Computed values

Formula & Symmetry & Functional & E$_{em}$(Mn²⁺) [eV] \\
\hline
Cd3 Cl8 Cu2 & C2/m & a hybrid's calculation of manganese's light (HSE06 ΔSCF on r2SCAN+U's structure, scaled to measurement) & 1.927 \\